## Au8CuMg2 [Immm]
r2SCAN results
hull distance: 51 meV per atom
crystal binding energy relative to isolated atoms: 3.41 eV atom⁻¹
D(EF): 0.28 per eV per atom
γ_band: 7.3 mJ/(mol K²)
ρ: 14.67 g/cc
formation enthalpy with spin-orbit coupling: -0.264 eV atom⁻¹

## GeLa7P5 [Cmcm]
r2SCAN+rVV10 results
hull distance: 0.0 meV per atom
crystal binding energy relative to isolated atoms: 5.54 eV atom⁻¹
D(EF): 0.24 per eV per atom
γ_band: 7.5 mJ/(mol K²)
ρ: 5.29 g/cc

## Cu8MgSc3 [P3m1]
r2SCAN results
hull distance: 8 meV per atom
crystal binding energy relative to isolated atoms: 3.97 eV atom⁻¹
D(EF): 0.57 per eV per atom
γ_band: 16.0 mJ/(mol K²)
ρ: 6.35 g/cc

## VPd2Au [Cmcm]
r2SCAN results
hull distance: 0.0 meV per atom
crystal binding energy relative to isolated atoms: 4.32 eV atom⁻¹
D(EF): 0.69 per eV per atom
γ_band: 6.48 mJ/(mol K²)
ρ: 12.49 g/cc
formation enthalpy with spin-orbit coupling: -0.259 eV atom⁻¹

## PdRu2Sc4Zn [R-3m]
r2SCAN results
hull distance: 40 meV per atom
crystal binding energy relative to isolated atoms: 4.95 eV atom⁻¹
D(EF): 0.55 per eV per atom
γ_band: 10.48 mJ/(mol K²)
ρ: 6.75 g/cc

## AuPt3Y4 [Pmm2]
r2SCAN results
hull distance: 7 meV per atom
crystal binding energy relative to isolated atoms: 5.87 eV atom⁻¹
D(EF): 0.65 per eV per atom
γ_band: 12.32 mJ/(mol K²)
ρ: 10.48 g/cc
formation enthalpy with spin-orbit coupling: -1.236 eV atom⁻¹

## AsBa2Ge3Pt4 [P-4m2]
r2SCAN results
hull distance: 50 meV per atom
crystal binding energy relative to isolated atoms: 4.95 eV atom⁻¹
D(EF): 0.49 per eV per atom
γ_band: 11.5 mJ/(mol K²)
ρ: 10.66 g/cc
formation enthalpy with spin-orbit coupling: -0.798 eV atom⁻¹

## CIn2OTi6 [Fm-3m]
r2SCAN results
hull distance: 56 meV per atom
crystal binding energy relative to isolated atoms: 5.27 eV atom⁻¹
D(EF): 0.52 per eV per atom
γ_band: 12.2 mJ/(mol K²)
ρ: 6.02 g/cc

## N6TiZr5 [C2/m]
r2SCAN results
hull distance: 44 meV per atom
crystal binding energy relative to isolated atoms: 7.06 eV atom⁻¹
D(EF): 0.36 per eV per atom
γ_band: 10.1 mJ/(mol K²)
ρ: 6.97 g/cc

## Mg [Im-3m]
r2SCAN results
hull distance: 29 meV per atom
crystal binding energy relative to isolated atoms: 1.68 eV atom⁻¹
D(EF): 0.38 per eV per atom
γ_band: 0.90 mJ/(mol K²)
ρ: 1.79 g/cc
experiment: Mg (P63/mmc): cohesive energy 146.4 kJ/mol, or 1.517 eV per atom (enthalpy of atomisation), Sommerfeld coefficient 1.3 mJ/(mol K²) (from the heat capacity); Mg (phase not stated): density 1.74 g/cm³ (hexagonal)

## Ni2InTe [Pbcm]
r2SCAN results
hull distance: 56 meV per atom
crystal binding energy relative to isolated atoms: 3.68 eV atom⁻¹
D(EF): 0.60 per eV per atom
γ_band: 5.72 mJ/(mol K²)
ρ: 8.58 g/cc
formation enthalpy with spin-orbit coupling: -0.179 eV atom⁻¹

## CGe2Mn2Zr2 [I4/mmm]
r2SCAN results
hull distance: 17 meV per atom
crystal binding energy relative to isolated atoms: 5.36 eV atom⁻¹
D(EF): 0.45 per eV per atom
γ_band: 7.42 mJ/(mol K²)
ρ: 6.89 g/cc